{"formula": "monoclinic Ag₂Sb₂MnSe₆", "sg": "#5", "case": "ordering with C2 symmetry, 67% of pairs unlike", "xc": "hybrid DFT (HSE06)", "theoretical band gap [eV]": 0.00}
{"formula": "trigonal Ge₃Cl₂Br₄", "sg": "#164", "xc": "rev-vdW-DF2", "theoretical band gap [eV]": 2.22}
{"formula": "tetragonal SrS₃", "sg": "#113", "xc": "hybrid DFT (HSE06)", "theoretical band gap [eV]": 2.58}
{"formula": "rhombohedral KScC₂O₆", "sg": "#148", "xc": "evGW0", "theoretical band gap [eV]": 8.16}
{"formula": "CaYO(BO3)", "sg": "Pnma", "xc": "hybrid DFT (HSE06)", "theoretical band gap [eV]": 6.06}
{"formula": "tetragonal Al₂CdO₄", "sg": "#111", "case": "keeping the CdGa₂O₄ lattice", "xc": "hybrid DFT (HSE06)", "theoretical band gap [eV]": 3.64}
{"formula": "Ba2ZrTiSe6", "sg": "Fm-3m", "xc": "BLYP", "theoretical band gap [eV]": 0.00}
{"formula": "tetragonal CoLaAsN", "sg": "#129", "xc": "hybrid DFT (HSE06)", "theoretical band gap [eV]": 0.00}
{"formula": "hexagonal ordered Hf₃Ga₀.₅Al₀.₅", "sg": "#187", "xc": "DFT (r2SCAN)", "theoretical band gap [eV]": 0.00}
{"formula": "orthorhombic Si₂CN₄", "sg": "#41", "xc": "DFT (r2SCAN)", "theoretical band gap [eV]": 4.93}
{"formula": "CaHN", "sg": "Pnma", "case": "on the lattice of SrHN", "xc": "revM06", "theoretical band gap [eV]": 4.59}
{"formula": "Pb4Cd2S3Se3", "sg": "C2/m", "xc": "hybrid DFT (HSE06)", "theoretical band gap [eV]": 0.95}
{"formula": "PbS3", "sg": "P21/m", "xc": "hybrid DFT (HSE06)", "theoretical band gap [eV]": 0.44}
{"formula": "Sn4SSe7", "sg": "Cm", "case": "sheet, 1 layer", "xc": "DFT (LDA)", "theoretical band gap [eV]": 0.74}
{"formula": "monoclinic Ba₆Ga₁₀Al₂O₂₅", "sg": "#5", "xc": "hybrid DFT (HSE06)", "theoretical band gap [eV]": 5.04}
{"formula": "orthorhombic AlInS₂Se", "sg": "#36", "xc": "rev-vdW-DF2", "theoretical band gap [eV]": 1.37}
{"formula": "GaLa₆Sb₂", "case": "slab model of the (101̄0) surface, slab thickness of about 15 Å, indexed in the ordered cell, La atoms nearest the surface replaced with Y", "xc": "hybrid DFT (HSE06)", "theoretical band gap [eV]": 0.00}
{"formula": "orthorhombic MoVLiS₄", "sg": "#51", "xc": "hybrid DFT (HSE06)", "theoretical band gap [eV]": 1.22}
{"formula": "orthorhombic AlInPSb", "sg": "#17", "xc": "hybrid DFT (HSE06)", "theoretical band gap [eV]": 0.93}
{"formula": "tetragonal C₄H₈I₄Sn", "sg": "#114", "case": "(110) biaxial strain, ε∥ = +1.5%, ε⊥ = 0", "xc": "optPBE-vdW", "theoretical band gap [eV]": 2.89}
{"formula": "tetragonal MnNb₈", "sg": "#139", "xc": "hybrid DFT (HSE06)", "theoretical band gap [eV]": 0.00}
{"formula": "cubic ZnPtRhSc", "sg": "#216", "xc": "PBEsol+DMFT", "theoretical band gap [eV]": 0.00}
{"formula": "δ′-NbN", "case": "+1.5% uniaxial strain parallel to [112̄0]", "xc": "DFT (PBEsol)", "theoretical band gap [eV]": 0.00, "experiment": "unstrained NbN (Fm-3m): band gap 0 eV (a metal, no gap)"}
{"formula": "tetragonal Ti₄ScHf₃As₄", "sg": "#107", "xc": "hybrid DFT (HSE06)", "theoretical band gap [eV]": 0.00}